GaHKP (P3m1) / HSE06 / calculated minimum direct band gap 2.738 eV
Pb<sub>4</sub>SSe<sub>2</sub>Te (Cm), uniaxial [001] strain of -1% / HSE06 / calculated minimum direct band gap 0.918 eV
cubic SrTiO3 (Pm-3m), +3.38% shear strain between [110] and [001] / SCAN+rVV10 / calculated minimum direct band gap 2.513 eV; vs experiment: unstrained SrTiO3 (cubic perovskite, Pm-3m): smallest direct gap = 3.75 eV
germania (GeO<sub>2</sub>) (P2<sub>1</sub>/c), at the lattice parameters of TiO<sub>2</sub> / DD-RSH-CAM / calculated minimum direct band gap 4.476 eV; vs experiment: unstrained GeO2 (rutile, P42/mnm): band gap = 4.68 eV (10 K, optical absorption)
Li<sub>2</sub>NaP (Fm-3m) / PBEsol / calculated minimum direct band gap 2.360 eV
F<sub>6</sub>LaRb<sub>3</sub> (C2/m) / DD-RSH-CAM / calculated minimum direct band gap 12.05 eV
As<sub>4</sub>In<sub>2</sub>MgSn (I-42m) / GW (G0W0@HSE06) / calculated minimum direct band gap 1.042 eV
lanthanum disilicate (La<sub>2</sub>Si<sub>2</sub>O<sub>7</sub>) (C2/m) / HSE06 / calculated minimum direct band gap 6.335 eV
I<sub>3</sub>LuO<sub>9</sub> (P2<sub>1</sub>/c), at the lattice parameters of EuI<sub>3</sub>O<sub>9</sub> / HSE06 / calculated minimum direct band gap 5.383 eV
AlGaNP (P3m1) / B3PW91 / calculated minimum direct band gap 0.448 eV
CdO<sub>6</sub>SnTe (P312), at the lattice parameters of CdGeTeO<sub>6</sub> / HSE06 / calculated minimum direct band gap 4.375 eV
KBaAs (P-62m) / MS-B86bl / calculated minimum direct band gap 0.888 eV
BrCsO<sub>6</sub>Pd (P312), +2.25% equibiaxial strain in (11-20), other strain components zero / HLE17 / calculated minimum direct band gap 1.665 eV
Hf2TiSiO8 (Cmm2), -3% biaxial strain in the (001) plane, other dimensions held / GLLB-SC / calculated minimum direct band gap 4.528 eV
Ba2Si3O8 (P21) / HSEsol+SOC / calculated minimum direct band gap 6.176 eV
F<sub>4</sub>La<sub>2</sub>S<sub>2</sub>Sr (I4/mmm), -1% equibiaxial strain in (001) / GW (G0W0@HSE06) / calculated minimum direct band gap 3.547 eV